Calculated properties

Experiment gives GaSe (P-6m2) a thermal conductivity of 2 W/(m K) (single crystal, along c, 300 K, read from curves of Guseinov & Rasulov 1966). Experiment gives GaSe (phase not stated) a thermal conductivity of 9 W/(m K) (in the basal plane). GaSe in R3̄ (temperature: 300) was studied in Boltzmann equation in PET-MAD, on a structure that the potential relaxed and DFT didn't, where its off-diagonal share of the lattice thermal conductivity at 300 K in an MLIP-based BTE calculation equals 2.11 %, its four-phonon scattering rate normalized to the total rate for heat-carrying phonons at 300 K (BTE with MLP force constants) equals 9.0 %, its phonon mean free path at which the normalized cumulative κ_L reaches 0.5 (BTE with an MLFF, T = 300 K) equals 120.1 nm, its lattice contribution to the a-axis thermal conductivity at 300 K (MLFF + BTE) equals 5.45 W/(m·K), its lattice thermal conductivity along the b axis at 300 K from the Boltzmann transport equation with a machine-learning potential equals 5.45 W/(m·K) and its c-axis lattice thermal conductivity at 300 K from the Boltzmann transport equation with a machine-learned potential equals 12.48 W/(m·K). LaAg2GeSi in I4mm was studied in HSE06 hybrid DFT, where its density of states within about 0.2 eV of the Fermi energy equals 0.200 states/eV per atom, its Hill shear modulus equals 57.62 GPa, its modulus of elasticity (Hill average) equals 142.4 GPa, its elastic constant C11 equals 158.3 GPa, its elastic constant C12 equals 49.42 GPa and its elastic constant C13 equals 60.38 GPa. K2Mo3O10 in C2/c was studied in r2SCAN meta-GGA, where its 46 component of the elastic stiffness tensor in Voigt notation equals -2.3 GPa. ordered SnTa₀.₅Nb₀.₅Te₂ in P6̄m2 was studied in r2SCAN+rVV10, where its absorption cross section per particle volume (C_abs/V) for a small sphere immersed in water, 400 to 700 nm equals 14 μm²/μm³ and its absorption cross section per particle volume (C_abs/V) for a small sphere immersed in water, 700 to 1350 nm equals 6.7 μm²/μm³. Cu₂MgSn₃S₈ in R3̄m was studied in r2SCAN meta-GGA, where its rms thermal displacement of S atoms parallel to c at 298 K equals 0.088 Å and its rms displacement of S perpendicular to c at 298 K equals 0.085 Å. Within r2SCAN+rVV10, GeSe in R3̄m is found to have a D(E_F) of 0.027 per eV per atom. Fe₆Ga in R3̄m was studied in r2SCAN meta-GGA, where its largest atomic magnetic moment equals 2.77 Bohr magnetons, its saturation magnetization equals 2.13 T, its abs(P(E_F)) equals 22 % and its lowest energy among non-FM spin configurations, referenced to FM equals 68 meV per magnetic atom. La₅C₂Cl₉ in P1̄ was studied in HSE06 hybrid DFT, where its computed minimum direct energy gap equals 2.43 eV.